According to r²SCAN+U, Ni3V2O8 (Cmce) (remark: without LO-TO splitting) has a maximum zone-center phonon frequency (no LO-TO splitting) of 891 1/cm. Measurements on it find a highest zone-centre phonon of 885 cm⁻¹ (orthorhombic Kagome-staircase, powder, 300 K, FTIR transmission). At the PET-MAD-S 1.6 (machine-learned potential) level, GaAl2Ag3Sc3Li3 (Imm2) (+1% (001) biaxial strain) (remark: without LO-TO splitting) shows a maximum zone-center phonon frequency (no LO-TO splitting) of 385 1/cm. According to r²SCAN+U, Ga2MnO4 (Fd-3m) (remark: without LO-TO splitting) has a maximum zone-center phonon frequency (no LO-TO splitting) of 705 1/cm. According to r²SCAN+rVV10, H2S (Pbcm) (remark: without LO-TO splitting) has a maximum zone-center phonon frequency (no LO-TO splitting) of 2568 1/cm. According to r2SCAN, AgCu2PS4 (Pmn21) (remark: without LO-TO splitting) has a maximum zone-center phonon frequency (no LO-TO splitting) of 501 1/cm. According to r2SCAN, In4N2PAs (Pm) ([010]–[001] shear strain: +4.5%) (remark: without LO-TO splitting) has a maximum zone-center phonon frequency (no LO-TO splitting) of 500 1/cm. According to PBEsol, VPt (P4/mmm) (+4.5% biaxial strain in the (100) plane, other dimensions held) (remark: without LO-TO splitting) has a maximum zone-center phonon frequency (no LO-TO splitting) of 160 1/cm. According to r²SCAN+D3(BJ), Be4SO3 (Amm2) (+2% biaxial strain in the (001) plane, other dimensions held) (remark: without LO-TO splitting) has a maximum zone-center phonon frequency (no LO-TO splitting) of 893 1/cm. According to r2SCAN, LaBS3 (Pna21) (remark: without LO-TO splitting) has a maximum zone-center phonon frequency (no LO-TO splitting) of 874 1/cm. At the r²SCAN+rVV10 level, YBa2GeS5 (Cmc21) (remark: has imaginary modes; without LO-TO splitting) shows a maximum zone-center phonon frequency (no LO-TO splitting) of 364 1/cm. At the PBEsol level, AcCsSeTe (R3m) (-2.4% axial strain in the [0001] direction) (remark: without LO-TO splitting) shows a maximum zone-center phonon frequency (no LO-TO splitting) of 127 1/cm. At the PET-OMAD-S (machine-learned potential) level, Sr6SiGeO2 (Imm2) (at 1.5 GPa) (remark: without LO-TO splitting) shows a maximum zone-center phonon frequency (no LO-TO splitting) of 371 1/cm. According to PBEsol, Mo5Ru3Ni2 (Cm) (remark: without LO-TO splitting) has a maximum zone-center phonon frequency (no LO-TO splitting) of 273 1/cm. At the r²SCAN+rVV10 level, AlTe (C2/m) (remark: without LO-TO splitting) shows a maximum zone-center phonon frequency (no LO-TO splitting) of 441 1/cm. At the r2SCAN level, AlAuMg2Te4 (I-42m) (remark: without LO-TO splitting) shows a maximum zone-center phonon frequency (no LO-TO splitting) of 307 1/cm. According to PBEsol, InB3SbAs3 (P1) (remark: without LO-TO splitting) has a maximum zone-center phonon frequency (no LO-TO splitting) of 643 1/cm.